Crystal	Space group	Case	Functional	Result	measured
Cs2ZrCl6(111)/Li3P(0001) stack	-	-	r2SCAN+rVV10 with HSE06 band edges	band offset VBM(Cs2ZrCl6) − VBM(Li3P) -4.18 eV; band offset CBM(Cs2ZrCl6) − CBM(Li3P) -0.543 eV	-
rutile titanium dioxide	-	structure relaxed at the r²SCAN level	RPA	bulk modulus 227 GPa	bulk modulus = 206 GPa (rutile)
PaS2I	Pmmn, no. 59	-	r2SCAN+rVV10	in-plane electron effective mass 2.7 m_0; electron density-of-states effective mass 10 m_0; effective conduction band density of states (300 K) 7.9e+20 cm^-3; energy separation between the two lowest conduction bands 0.00 eV; hole effective mass 1.2 m_0; hole effective mass parallel to the layers 0.83 m_0	-
Rh4MnY2As3	P-4m2, no. 115	-	r²SCAN	average volume per atom 17.4 Å³ per atom	-
CmTc2O8	Fm-3m, no. 225	-	r²SCAN	spin-orbit-corrected formation energy per atom -1.973 eV per atom; electronic density of states N(EF) with SO coupling 0.41 per eV per atom	-
Tl5Ir2	C2/c, no. 15	-	HSE12s	average volume per atom 23.2 Å³ per atom	-
SrMnCuGe2	I-4m2	(103) surface, ending in Mn over Ge and, on the other side, ending in Cu over Ge	r²SCAN	average surface energy 0.87 J m-2; mean tensile surface stress averaged over in-plane directions 0.5 N/m	-
C15 Co2Nb	Fd-3m, no. 227	biaxial ε∥ = +3%, (001) plane	HSE	average volume per atom 12.7 Å³ per atom	unstrained Co2Nb (Fd-3m): volume = 12.95 Å³/atom (diffraction)
Sn2CaSrO6	Pmn21, no. 31	-	r2SCAN shifted to the HSE06 gap	long-wavelength refractive index 1.92; ε_inf 3.70; index of refraction at 589 nm 1.96; long-wavelength birefringence 0.010; birefringence at 589 nm 0.010; Abbe number Vd 34	-
Ni3PtGa4	R3	-	r²SCAN	absorptive part of the interband relative permittivity at 0.5 eV 35; absorptive part of the interband relative permittivity at 0.75 eV 49; absorptive part of the interband relative permittivity at 1 eV 32; absorptive part of the interband relative permittivity at 1.25 eV 30; absorptive part of the interband relative permittivity at 1.5 eV 28; absorptive part of the interband relative permittivity at 2 eV 27	-
Pd6SrAs4	P-6m2, no. 187	-	r²SCAN	stiffness coefficient c11 172 GPa; stiffness coefficient c12 121 GPa; stiffness coefficient c13 101 GPa; stiffness coefficient c33 162 GPa; stiffness coefficient c44 28.5 GPa	-
Al3NiY3Ge2	P-62m, no. 189	-	r²SCAN	resistivity ρ at 300 K 46.0 μΩ cm	-